At the r2SCAN+rVV10 level, Ag2BaGeTeS3 (P1, No. 1) shows an energy above hull of 50 meV/atom, a cohesive energy of 3.87 eV/atom, a density of 5.31 g/cm³ and a formation energy with spin-orbit coupling of -0.822 eV/atom. According to r2SCAN+D3(BJ), C14H8S6 (P21/c, No. 14) (at p = 2 GPa) has a hole mass (harmonic mean over directions) of 1.838 m_e. According to WC, MgInSnSb (P4mm) (on the lattice of MgInSnBi) has a mean Fermi velocity of 9.025 10⁵ m/s. According to r2SCAN+U, Na2LiMoCl6 (R3) has a nearest neighbours (Mo–Cl) of 2.48 Å, a nearest neighbours (Li–Cl) of 2.51 Å and a nearest neighbours (Na–Cl) of 2.74 Å. At the hybrid DFT (HSE06) level, triclinic perovskite bismuth nickelate shows a sizes of the largest moments within atomic spheres (Ni) of 1.69 μB. In experiments on it, the ordered moment is 1.76 μB (for Ni, 5 K, neutron powder diffraction). According to r2SCAN+rVV10, InF (indium monofluoride) (Aem2, No. 39) has a mean electron effective mass of 0.32 electron masses. At the r2SCANh level, Mo7Zr4TeO32 (P1, No. 1) shows a volume of 12.9 Å³ per atom. According to LAK, cubic LaFeO3 (Pm-3m) (remark: doubtful: it includes the strain energy of another functional's geometry) has a formation energy of -2.78 eV per atom. Experiment gives LaFeO3 (Pnma) a formation enthalpy of -1351 kJ/mol (compiled experimental thermochemistry). At the DFT (r2SCAN) level, double perovskite NbInCa2O6 shows a bulk modulus of 162 GPa. According to DFT (r2SCAN), rubidium cobalt manganese selenide (RbCoMnSe3) (P21/m, No. 11) has a nearest neighbours (Co–Se) of 2.38 Å, a nearest neighbours (Mn–Se) of 2.52 Å and a nearest neighbours (Rb–Se) of 3.40 Å. According to DFT (r2SCAN), BaCa5Mg6 (Cmmm) has a reflectance (450 nm) of 59 %, a reflectance (550 nm) of 57 %, a reflectance (633 nm) of 56 % and a reflectance (650 nm) of 56 %. According to r2SCAN shifted to the HSE06 gap, Ba6Lu2Mo3O18 (R-3m) has an onset of direct absorption at 1 per μm of 3.39 eV, a computed onset above band gap of 0.10 eV, an onset of direct absorption at 10 per μm of 3.92 eV, a direct absorption at 589 nm of 0.00 per μm and an efficiency of an ideal solar cell 0.5 μm thick by direct absorption of 1.6 %. According to DFT (r2SCAN), NbPt4Be3 (P4/mmm) has a mean Bader charge (Nb) of 1.13 e, a mean Bader charge (Pt) of -1.51 e and a mean Bader charge (Be) of 1.64 e. According to DFT (r2SCAN), Y11Ir5O28 (P1) has a net spin moment (with spin-orbit coupling) of 1.74 μB per formula unit. At the DFT (r2SCAN) level, niobium bismuth antimonide (Nb12Bi3Sb) (Pmmm, No. 47) shows a states at the Fermi level per eV per atom of its element (Nb 4d) of 0.39, a states at the Fermi level per eV per atom of its element (Bi 6s) of 0.004, a states at the Fermi level per eV per atom of its element (Bi 6p) of 0.020, a states at the Fermi level per eV per atom of its element (Sb 5s) of 0.004 and a states at the Fermi level per eV per atom of its element (Sb 5p) of 0.022. At the DFT (r2SCAN) level, intermetallic Y2IrPdIn4 (Amm2, No. 38) shows a width of hyperbolic range of 0.00 eV and a mean interband ε2 from 800 to 2500 nm of 29. At the DFT (r2SCAN) level, silver gold indium oxide (AgAuIn2O4) (P-6m2, No. 187) shows a mean phonon frequency (Ag) of 105 cm-1, a mean phonon frequency (Au) of 92 cm-1, a mean phonon frequency (In) of 173 cm-1 and a mean phonon frequency (O) of 440 cm-1. At the r2SCAN+D3(BJ) level, BiIn3SSeTe4 (Cm, No. 8) shows a formation energy of -0.43 eV per atom. At the DFT (r2SCAN) level, ordered Hf0.5Zr2.5In2 (P4/mmm, No. 123) shows an interband ε2 (0.5 eV) of 47, an interband ε2 (0.75 eV) of 31, an interband ε2 (1 eV) of 23, an interband ε2 (1.25 eV) of 22, an interband ε2 (1.5 eV) of 23 and an interband ε2 (2 eV) of 17. According to hybrid DFT (HSE06), CuCs2BrCl6 (I4/mmm, No. 139) has a computed band gap of 1.54 eV. At the DFT (r2SCAN) level, intermetallic ZrRuIrGa (F-43m, No. 216) shows a nearest neighbours (Ru–Ga) of 2.72 Å, a nearest neighbours (Zr–Ir) of 2.72 Å and a nearest neighbours (Zr–Ru) of 2.72 Å. At the DFT (r2SCAN) level, lithium copper bromide (LiCuBr2) (I-42d, No. 122) shows a distance to the next valence band of 0.01 eV. At the DFT (r2SCAN) level, intermetallic YPt5Al2(101) (I4/mmm, No. 139) (half a plane of Pt termination above Pt and Al) shows a surface energy of 1.83 J/m². According to DFT (r2SCAN), intermetallic ScTi2Cu4 (I4/mmm, No. 139) has a mean Bader charge (Sc) of 1.49 e and a mean Bader charge (Cu) of -0.75 e. According to hybrid DFT (HSE06), Y4Ni2ZnGa (R-3m) has a formation energy of -0.42 eV per atom. According to DFT (r2SCAN), Sc2HfNbN4 (P2/m) has an interband ε2 (3 eV) of 2.7 and an interband ε2 (5 eV) of 4.8. According to r2SCAN+rVV10, lithium copper magnesium telluride (Li3Cu3MgTe4) (R3m, No. 160) has a net magnetic moment of 0.00 μB per atom. According to HSE06 + SOC, free carriers (electrons) in thallium zirconium fluoride (TlZrF5) (P21/c, No. 14) has a Seebeck coefficient at 600 K (doping 1e+18 per cm³) of -683 μV/K, a Seebeck coefficient at 600 K (doping 1e+19 per cm³) of -485 μV/K, a Seebeck coefficient at 600 K (doping 1e+20 per cm³) of -290 μV/K and a Seebeck coefficient at 600 K (doping 1e+21 per cm³) of -116 μV/K. At the r2SCAN+rVV10 level, AgBiTe2 (silver bismuth telluride) (R-3m, No. 166) shows a band centre from the Fermi level (filled shells, Te 5s) of -11.22 eV, an electrons per atom (filled shells, Te 5p) of 4.5 and a band centre from the Fermi level (filled shells, Te 5p) of -2.83 eV. At the r2SCAN+U level, MnMgO3 ilmenite shows a bulk over shear modulus of 1.76, a longitudinal sound speed of 8.54 km/s, a transverse sound speed of 4.86 km/s, a mean sound speed of 5.40 km/s, a Debye temperature of 755 K and a minimum lattice thermal conductivity of 2.2 W/(m K). At the DFT (r2SCAN) level, Si(110) with a Hf5Si3 overlayer, with segregated Y shows an interface energy of 0.39 J/m². According to r2SCAN+rVV10, a-Ti0.74Hf0.19Ba0.07O1.93 (remark: a learned potential made the glass) has an electronic dielectric constant of 5.12 and a static dielectric constant of 27.6.